InBF4 in I41/amd by r²SCAN+rVV10 → cell volume per atom 14.6 Å³/atom; vs lab value: InBF4 (Pnma): volume 16.09 Å³/atom (diffraction)
Ir₈Mg in I4/mmm, no. 139, wavelength: 633, thickness: 10 by DFT (PBEsol) → lowest plasma energy Ep over electric-field directions 3.45 eV, middle principal plasma frequency normalised by the highest 0.69, reflectance at 633 nm 73 %, −ε1/ε2 at 633 nm 0.55, CIE 1976 lightness (L*) 87, redness (a*) 1
F₆RbV in R3̄m, no. 166 by hybrid DFT (HSE06) → calculated Eg (direct) 4.97 eV
P₃Sn in R3̄m, no. 166 by r²SCAN, Reuss's bound at 300 K → r2SCAN-calculated K_Reuss at 300 K 41.4 GPa
Cl₃CsZn in Amm2, no. 38 by hybrid DFT (HSE06) → calculated Eg (direct) 5.18 eV
C₂IrTi₃ in P6₃/mmc, no. 194 by r²SCAN, from the optical spectrum → free-carrier plasma frequency ωp 3.49 eV
KLaO₂ in P6₃/mmc, no. 194 by r²SCAN+rVV10 → density ρ 4.74 g/cm^3, energy above the lowest-energy combination of other phases 10 meV/atom, E_coh 5.61 eV per atom; vs lab value: KLaO2 (α-NaFeO2 type, R-3m): density 4.72 g/cm³ (X-ray density)
HgPd₂Te in P6̄m2, no. 187 by r²SCAN+rVV10 → net magnetic moment μ 0.00 μB/atom
CdHgK₂Sb₂ in P4̄m2, no. 115 by r²SCANh → density ρ 5.47 g/cm^3
Cu2Al2Se3Te in C2 by DFT (PBE) → average electron effective mass 0.11 m_0
beta-AsBiO₄, start: r²SCAN by GW (G0W0@r²SCAN) → calculated band gap 4.80 eV
L12 Ga₃Sc in Pm3̄m, no. 221, -2.25% biaxial strain in the (111) plane by PET-OMAD-S (machine-learned potential) → wavenumber of the lowest-lying optical phonon at the Brillouin zone centre (negative if imaginary) 127.1 cm⁻¹
Cd₄ScZr₃ in Im3̄m, no. 229 by DFT (r2SCAN) → transport spin polarization (negative if minority spins dominate) -39 %, minimum plasma energy ħω_p over all directions 2.76 eV, largest principal value of the plasma frequency tensor 2.76 eV, ρλ figure of merit 25.1 10⁻¹⁶ Ω m², ρ × λ (best axis) 25.1 10⁻¹⁶ Ω m², ρλ figure of merit along the least favorable axis 25.1 10⁻¹⁶ Ω m²
HfSn2SiO8 in Pmmm, +1% biaxial strain in the (001) plane by DFT (PBEsol) → hole effective mass mh* harmonically averaged over directions 1.990 m_0, ΔE vs. the undeformed cell 3.826 meV/atom, average of the two in-plane principal stresses (tension taken as positive) 5.740 GPa
AlAs₄Ga₃ in R3m, no. 160 by mBJ → hole effective mass mh* harmonically averaged over directions 0.209 m_0
AlO₄Sb in Cmmm, no. 65 by hybrid DFT (HSE06) → calculated Eg (direct) 3.95 eV, density ρ 5.80 g/cm^3